Q: What does r²SCAN give for K2Ba2Pt (No. 166) (wavelength: 633, thickness: 10)?
A: The least plasma energy over polarisations is 2.71 eV, the width of the clear window above the lowest plasmon is 0.00 eV, the reflectance at 633 nm is 50 %, the plasmonic quality −ε1/ε2 at 633 nm is 0.75, the lightness L* is 72 and the redness a* is -4.

Q: What does r²SCAN+rVV10 give for LiTl4Cl5 (P4/m)?
A: The density is 6.28 g/cm³, the energy above competing phases is 40 meV/atom and the cohesive energy is 3.12 eV/atom.

Q: What does PET-OMAD-S+D3(BJ) (machine-learned potential) give for a two-dimensional structure of Sb4SeS5 (No. 8) (1 monolayer)?
A: The cleavage energy is 0.59 J/m².

Q: What does r²SCAN give for LaSi2Ge2 (No. 164)?
A: The lowest optical phonon at the zone centre (negative if imaginary) is 93.89 cm⁻¹.

Task: estimate the r²SCAN0 result for CsBeF3 (No. 62).
Answer: net magnetic moment 0.00 μB per atom

Q: What does r²SCAN+rVV10 give for Ruddlesden–Popper LiLaTiO4?
A: The volume is 12.1 Å³ per atom.
In experiments on LiLaTiO4 (P4/nmm), the volume is 12.28 Å³/atom (diffraction).

Task: estimate the GGA-PBEsol result for half-Heusler titanium cobalt antimonide (No. 216) ((001)-plane biaxial strain: +1.2%) (remark: doubtful).
Answer: mean electron effective mass 2.17 electron masses

Q: What does r²SCAN+D3(BJ) give for W3NbS4Te4 (Pm) (-1.2% biaxial strain in the (010) plane)?
A: The volume is 22.1 Å³ per atom.

Task: estimate the r²SCAN result for Mg2MnH7 (No. 42).
Answer: density 2.53 g/cm³, energy above competing phases 11 meV/atom and cohesive energy 2.51 eV/atom

Task: estimate the r²SCAN+rVV10, from the optical spectrum result for tetragonal PdBi2.
Answer: plasma energy of the free electrons 6.45 eV

Task: estimate the rev-vdW-DF2 result for ZrSiSe (zirconium silicon selenide) (No. 129).
Answer: net magnetic moment 0.00 μB per atom

Q: What does WC give for a two-dimensional structure of GeSb2Se2Te2 (No. 160) (1 monolayer) (remark: doubtful: it includes the strain energy of another functional's geometry)?
A: The formation energy is -0.16 eV per atom.

Q: What does PBE+D3(BJ) give for a two-dimensional structure of WMoSe2Te2 (No. 31) (1 monolayer)?
A: The cleavage energy is 0.58 J/m².

Task: estimate the GGA-PBE result for GaAlSb2 (No. 115) (remark: doubtful: the result may have an error that comes from the set-up or the analysis).
Answer: lowest optical phonon at the zone centre (negative if imaginary) -67.49 cm⁻¹

Task: estimate the GGA-PBEsol result for MgZnSe2 (No. 156).
Answer: lowest optical phonon at the zone centre (negative if imaginary) 49.43 cm⁻¹, mean electronic relative permittivity 5.985, mean lattice thermal conductivity at 300 K 10.98 W/(m K), lattice thermal conductivity across the c axis at 300 K 11.55 W/(m K), lattice thermal conductivity along the c axis at 300 K 9.856 W/(m K) and mean lattice thermal conductivity at 300 K with a single isotope of each element 11.56 W/(m K)

Task: estimate the PET-OMat-S (machine-learned potential) result for WGeSi (No. 107) ((001)-plane biaxial strain: -1%).
Answer: energy relative to the unstrained cell 3.810 meV/atom and mean in-plane stress, positive in tension -4.389 GPa